Crystal, Space group, measured, Functional, Remark, Result
thoreaulite (SnTa2O6), -, -, GW (G₀W₀@r2SCAN), -, calculated direct band gap 3.79 eV; Z_VBM 0.79; quasiparticle renormalization factor Z at the CBM 0.80; calculated electronic band gap E_g with SOC included 3.71 eV; calculated minimum direct band gap with spin-orbit coupling 3.73 eV
LiPbCeBr6, No. 163, -, r2SCAN+U, -, calculated direct band gap 2.11 eV; calculated electronic band gap E_g with SOC included 1.97 eV
Mn2UNpO8, Cmmm, -, HSE06 hybrid DFT, -, calculated direct band gap 1.37 eV
Ba3CuTa2O9, No. 12, -, r2SCAN+U, -, calculated direct band gap 2.32 eV; calculated electronic band gap E_g with SOC included 2.29 eV
RbPuRuO6, No. 74, -, r2SCAN+U, -, calculated direct band gap 0.58 eV; calculated electronic band gap E_g with SOC included 0.29 eV
LiTl2AlF6, Fm-3m, -, r2SCAN meta-GGA, -, calculated direct band gap 4.87 eV; calculated electronic band gap E_g with SOC included 4.62 eV
C18H14N4, No. 2, -, HSE06 hybrid DFT, -, calculated direct band gap 3.78 eV; calculated electronic band gap E_g with SOC included 3.73 eV
Li3Mg2IrO6, No. 12, -, HSE06 hybrid DFT, -, calculated direct band gap 1.60 eV
Li2BaP2O7, No. 15, -, HSE06 hybrid DFT, -, calculated direct band gap 7.56 eV; calculated electronic band gap E_g with SOC included 7.43 eV
LaP5O14, P21/c, -, HSE06 hybrid DFT, -, calculated direct band gap 7.57 eV; calculated electronic band gap E_g with SOC included 7.48 eV
C10H16Cl5Cu3N4Se2, C2/c, -, HSE06 hybrid DFT, -, calculated direct band gap 1.71 eV; calculated electronic band gap E_g with SOC included 1.65 eV
ZrAuGa, No. 216, -, HSE06 hybrid DFT, -, calculated direct band gap 1.01 eV
Ti2Mn2Ir2GaAl, No. 21, -, r2SCAN meta-GGA, -, calculated direct band gap 0.13 eV; calculated electronic band gap E_g with SOC included 0.09 eV
CsLi2AlAs2, No. 72, -, HSE06 hybrid DFT, -, calculated direct band gap 2.13 eV; calculated electronic band gap E_g with SOC included 2.05 eV
PoSe2, No. 12, -, HSE06+D3, -, calculated direct band gap 0.92 eV; ρ 7.50 g/cm³; energy relative to the most stable decomposition products 42 meV atom⁻¹
Tl2NpCl4F2, No. 12, -, HSE06 hybrid DFT, -, calculated direct band gap 3.54 eV
TlLa2NiO6, No. 14, -, r2SCAN+U, -, calculated direct band gap 0.80 eV; calculated electronic band gap E_g with SOC included 0.41 eV
tolovkite (IrSbS), -, -, HSE06 hybrid DFT, -, calculated direct band gap 2.32 eV
Ge4Se3S, Pmn21, "GeS0.25Se0.75 (alloy, Pnma): band gap 1.27 eV (nanostructure, diffuse reflectance)", GW (G₀W₀@r2SCAN), -, calculated direct band gap 1.28 eV; Z_VBM 0.76; quasiparticle renormalization factor Z at the CBM 0.76; calculated electronic band gap E_g with SOC included 1.20 eV; calculated minimum direct band gap with spin-orbit coupling 1.21 eV
FrRb2Br3, No. 164, -, HSE06 hybrid DFT, -, calculated direct band gap 5.28 eV; calculated electronic band gap E_g with SOC included 5.09 eV; calculated minimum direct band gap with spin-orbit coupling 5.09 eV
K2NaPbF6, P21/c, -, HSE06 hybrid DFT, -, calculated direct band gap 1.55 eV; calculated electronic band gap E_g with SOC included 1.31 eV
Pb2TcF8, No. 12, -, HSE06 hybrid DFT, -, calculated direct band gap 4.28 eV
C9H6CoN6O2, No. 12, -, HSE06 hybrid DFT, -, calculated direct band gap 3.15 eV
Sc6MoO12, R-3, -, GW (G₀W₀@r2SCAN), -, calculated direct band gap 4.17 eV; Z_VBM 0.74; quasiparticle renormalization factor Z at the CBM 0.76; calculated electronic band gap E_g with SOC included 4.08 eV; calculated minimum direct band gap with spin-orbit coupling 4.13 eV
C9H14EuN3O10S3, No. 2, -, HSE06 hybrid DFT, -, calculated direct band gap 2.13 eV
Hg2SnSe4, No. 82, -, HSE06 hybrid DFT, -, calculated direct band gap 1.01 eV
C10H9N3O2S2, No. 2, -, r2SCAN+rVV10, -, calculated direct band gap 1.63 eV
Rb3ScCr2S6, No. 12, -, r2SCAN meta-GGA, -, calculated direct band gap 1.96 eV
ordered SnSe0.25S0.75, No. 6, "SnSe0.25S0.75 (alloy, orthorhombic, Pnma): smallest direct gap 1.2 eV (film, UV-Vis transmission)", HSE06 hybrid DFT, -, calculated direct band gap 1.44 eV; calculated electronic band gap E_g with SOC included 1.00 eV; calculated minimum direct band gap with spin-orbit coupling 1.40 eV
Tl4CdNb2O8, No. 81, -, HSE06 hybrid DFT, -, calculated direct band gap 2.92 eV; calculated electronic band gap E_g with SOC included 2.61 eV
K2DySbTe4, No. 10, -, HSE06 hybrid DFT, 4f levels left out, calculated direct band gap 1.81 eV; calculated electronic band gap E_g with SOC included 1.61 eV; calculated minimum direct band gap with spin-orbit coupling 1.63 eV
Cr(NH3)3Br3, No. 2, -, HSE06 hybrid DFT, -, calculated direct band gap 3.57 eV